DFT results

With r²SCAN, we obtain for Ti4C3 in R-3m a volume of 11.5 Å³/atom.

Calculations on HgCu2GeS2Te2 in Fmm2 (-0.8% equibiaxial strain in (010)) with PET-OMat-S (machine-learned potential) yield a volume of 24.6 Å³/atom.

Calculations on LiBa4CuO10C2 in I-42m with r²SCAN yield a volume of 14.1 Å³/atom.

With PBEsol, we obtain for ordered CdSe0.25Te0.25S0.5 in Amm2 (-1.6% equibiaxial strain in (100)) a volume of 27.2 Å³/atom.

Calculations on La13CoPdBi10Te3 in R3 with r²SCAN yield a volume of 34.5 Å³/atom.

With r²SCAN, we obtain for AlBN2 in R3m a volume of 8.2 Å³/atom.

With r2SCAN+rVV10, we obtain for EuTlI3 in Cmcm a volume of 41.2 Å³/atom.

With r²SCAN, we obtain for La2Au4GaSi3 in P-4m2 a volume of 19.9 Å³/atom.

With r²SCAN, we obtain for Fe3Si in P4/mmm a volume of 11.5 Å³/atom. Experiment gives Fe3Si (Fm-3m) a volume of 11.24 Å³/atom (diffraction).

With r2SCAN+rVV10, we obtain for C10H7Br3N2O in P-1 a volume of 12.3 Å³/atom. In the lab, it shows a volume of 12.64 Å³/atom (93 K, diffraction).

Calculations on CuSmCaO3Cl in P4/nmm with r²SCAN yield a volume of 14.6 Å³/atom.

With PBEsol, we obtain for ordered CdS0.75Se0.25 in I4/mmm (+2% [100] uniaxial strain) a volume of 20.5 Å³/atom.

With TM, we obtain for AuSrAs in P-6m2 a volume of 24.4 Å³/atom.

With r²SCAN, we obtain for KYC2O6 in C2/c a volume of 13.0 Å³/atom.

Calculations on Bi2Sn2Sr in R-3m with r2SCAN+rVV10 yield a volume of 33.7 Å³/atom.

With r2SCAN+rVV10, we obtain for K3CuTe2 in R-3c a volume of 39.7 Å³/atom.